Simulation summary

Crystal; Space group; Case; Method; Remark; Result; lab value
KAlHf2O6; Amm2; -; DFT (r2SCAN); -; average electron effective mass 0.51 m_0; -
AgBi3O6; Cmc2_1; -; DFT (r2SCAN); -; "ε_2^inter(3 eV) 1.8; ε_2^inter(5 eV) 6.5"; -
ordered TaGa1.5Al1.5; P-4m2; -; DFT (r2SCAN); -; "ε_2^inter(0.5 eV) 8.6; ε_2^inter(0.75 eV) 6.9; ε_2^inter(1 eV) 12; ε_2^inter(1.25 eV) 13; ε_2^inter(1.5 eV) 12; ε_2^inter(2 eV) 25"; -
Ti4TaCo3; P4/mmm; uniaxial strain ∥ [110]: +1.6%; DFT-PBEsol; -; "density of electronic states g(E) within roughly 0.2 eV on either side of the Fermi level 1.004 states/eV per atom; energy difference ΔE with respect to the unstrained lattice 1.415 meV atom⁻¹; uniaxial tensile stress (negative in compression) 2.229 GPa"; -
orthorhombic cesium sulphate; -; oxygen vacancy, Wyckoff site 4c, atomic coordinates 0.44, 0.25, 0.59; DD-RSH-CAM; "further charges may be stable; From another starting structure this defect rearranged the whole cell, so a lower form exists, its energies are upper limits, and its levels may be wrong"; "trap level E_t − E_v (2+/+) 1.85 eV; trap depth E_c − E_t (2+/+) 8.07 eV; trap level E_t − E_v (+/0) 4.10 eV; trap depth E_c − E_t (+/0) 5.82 eV"; -
Ce3Au3Sb4; I-43d; -; r²SCAN+rVV10; -; "effective density of states in the valence band at 300 K 4.9e+20 cm^-3; spacing between the uppermost valence band and the next one of like spin 0.00 eV; energy distance to the opposite-spin VBM 0.04 eV"; -
ordered Sn0.5Ge0.5S; Pmn2_1; -; hybrid DFT (HSE06); -; "calculated direct band gap 1.80 eV; calculated E_g^SOC 1.26 eV; calculated lowest direct energy gap with spin–orbit effects 1.79 eV"; -
TiCrAs; P-62m; -; DFT (r2SCAN); -; "one-dimensional rms displacement of Ti atoms at 0 K 0.043 Å; one-dimensional rms displacement of Cr atoms at 0 K 0.042 Å; one-dimensional rms displacement of As atoms at 0 K 0.037 Å"; -
Nb3Al2; P4/mbm; -; r²SCAN-L; -; formation energy -0.33 eV per atom; -
KH2Br; Pmmn; -; r²SCAN+rVV10; -; cell volume per atom 22.7 Å³/atom; -
ScCu2Ga contact to BAs(110); -; -; DFT (r2SCAN); -; energy per unit interface area 0.29 J/m2; -
NbVO5; Cc; -; DFT (r2SCAN); -; formation energy -2.65 eV per atom; -
RhPt3Sb4; P2/m; -; DFT (r2SCAN); -; "shear modulus of elasticity 39.2 GPa; Young's modulus E 108 GPa; Poisson's ratio ν 0.37; density 12 g/cm^3; K 141 GPa; universal anisotropy factor A_U 0.42"; -
Ba12SrCa6; R-3; -; DFT (r2SCAN); -; "shortest Ba–Ca bond length 4.17 Å; shortest Ba–Sr bond length 4.39 Å"; -
CsAlP2O7; P2_1/c; -; DFT (r2SCAN); -; "shortest P–O bond length 1.50 Å; shortest Al–O bond length 1.89 Å; shortest Cs–O bond length 2.97 Å"; -
Ba2Au2SnAs; P-6m2; (11-20)-oriented surface, 9.2 Å thick film; DFT-PBEsol; -; density of electronic states g(E) within roughly 0.2 eV on either side of the Fermi level 0.642 states/eV per atom; -
RbNaRuO3; C2/c; -; DFT (r2SCAN); -; "shortest Ru–O bond length 1.85 Å; shortest Na–O bond length 2.30 Å; shortest Rb–O bond length 2.88 Å"; -
RbZn2BO3Cl2; R32; -; SevenNet-0 (machine-learned potential); -; "second-order elastic constant C44 5.16 GPa; Poisson's ratio from the Hill-averaged bulk and shear moduli 0.313; polycrystalline longitudinal elastic wave velocity v_l 3.688 km s⁻¹; polycrystalline shear wave velocity 1.925 km s⁻¹; Debye characteristic temperature from elastic data 227.1 K"; -
C10H24Cu2N4O8; P-1; external pressure of 2 GPa; DFT (LDA); not the ground state; maximum local spin moment 0.000 μB; -
Heusler Ni2MnSn; -; -; vdW-DF-cx; -; magnetic moment per atom 1.01 Bohr magnetons per atom; saturation moment per atom = 1.002 μB (low-temperature magnetization)
GeBiSbTe4; C2/m; 2D form, 2L; rev-vdW-DF2; -; CBM depth below vacuum 4.40 eV; -
Hg3Cd8RuTe12; P1; -; r²SCAN+rVV10; -; cell volume per atom 33.9 Å³/atom; -
ordered RbIn0.5Ga0.5F3; R-3; -; DFT (r2SCAN); -; "size of the In NMR quadrupolar coupling C_Q 22.0 MHz; highest ν_NQR(In) 3.66 MHz; V_zz at the Ga nucleus 0.043 ×10²¹ V/m²; η_Q(Ga) 0.00; size of the Ga NMR quadrupolar coupling C_Q 0.177 MHz; highest ν_NQR(Ga) 0.089 MHz"; -
ordered GaP0.75Sb0.25; P3m1; -; DFT (r2SCAN); without LO-TO splitting; maximum zone-center phonon frequency (no LO-TO splitting) 373 cm^-1; -
AsPO5; C2/c; -; hybrid DFT (HSE06); -; calculated band gap E_g 4.80 eV; -
YPd5Se; P4/mmm; uniaxial strain ∥ [001]: +3%; PET-OMAD-S (machine-learned potential); -; "energy difference ΔE with respect to the unstrained lattice 6.090 meV atom⁻¹; uniaxial tensile stress (negative in compression) 3.984 GPa"; -
Ba2Se3; I4_1md; -; r²SCAN+rVV10; -; cell volume per atom 31.7 Å³/atom; -
ordered Ga1.5Al1.5P2N; P3m1; -; PET-OMAD-S (machine-learned potential); without LO-TO splitting; maximum zone-center phonon frequency (no LO-TO splitting) 595 cm^-1; -
La3Cu; P4/mmm; (110)-oriented surface, 7.7 Å thick film; SevenNet-l3i5 (machine-learned potential); -; surface energy 0.43 J/m2; -
LaCuPuS4; P-1; -; DFT (r2SCAN); -; "m_e* at 23° from c 8.3 m_0; electron effective mass along a direction 7° from [110] 11 m_0; electron effective mass along a direction 18° from [1−1−1] 18 m_0"; -
La2FeCoGe2C; Cm; -; DFT (r2SCAN); -; "La 5d electron count per atom (filled states) 2.1; La 4f electron count per atom (filled states) 0.2; occupied La 4f band center relative to the Fermi level -1.96 eV; Fe 3d electron count per atom (filled states) 6.7; occupied Fe 3d band center relative to the Fermi level -2.55 eV; Co 3d electron count per atom (filled states) 7.8"; -
Co7AuAs16O48; C2/m; -; hybrid DFT (HSE06); -; calculated band gap E_g 2.46 eV; -